Calculated properties

* YInN$_2$ (No. 156): DFT (LDA) average volume per atom 16.1 Å3/atom
* HfSeTe (P3m1), sheet, 3 layers: DFT (LDA) (remark: doubtful) work function Φ 5.15 eV
* RbCoF$_4$ (No. 39): r2SCAN+U crystal density 3.95 g/cm³
* LiNdAs$_2$ (No. 129): DFT (PBE) crystal density 5.92 g/cm³, energy relative to competing phases -2 meV atom⁻¹, Fermi-level density of states 0.21 per eV per atom
* CsCuC$_2$ (No. 131): DFT (r2SCAN) crystal density 3.27 g/cm³, energy relative to competing phases 265 meV atom⁻¹, E$_{coh}$ 4.73 eV atom⁻¹
* MgIr$_4$Al$_3$ (No. 123), spin-unpolarized: DFT (r2SCAN) crystal density 13.22 g/cm³, Fermi-level density of states 0.137 per eV per atom
* L12 AuPd3 (Pm-3m): PET-OMAD-S (machine-learned potential) G$_{Hill}$ 39.98 GPa, polycrystalline Young's modulus (Hill) 111.4 GPa, elastic stiffness constant C$_{11}$ 201.1 GPa, elastic stiffness constant C$_{12}$ 158.9 GPa, elastic stiffness constant C$_{44}$ 61.25 GPa, ν$_H$ 0.393
* BaPdP (No. 194): DFT (r2SCAN) crystal density 6.23 g/cm³, energy relative to competing phases 33 meV atom⁻¹, E$_{coh}$ 4.25 eV atom⁻¹, Fermi-level density of states 0.50 per eV per atom
* CaCl2 (P-62m): DD-r2SCANH calculated E$_{gap}$ 7.45 eV; vs measured: CaCl2 (Pnnm): band gap = 10.5 eV (single crystal, XPS and quantum yield)
* half-Heusler LiZnP, uniaxial [111] strain of -1.5%: r2SCAN+rVV10 average volume per atom 15.2 Å3/atom; vs measured: unstrained LiZnP (F-43m): volume = 16.08 Å³/atom (diffraction)
* ZnBeB$_2$O$_5$ (No. 14): DFT (r2SCAN) calculated smallest direct gap 4.68 eV
* LaLuV$_2$O$_8$ (No. 119): DFT (PBEsol) bulk modulus 128 GPa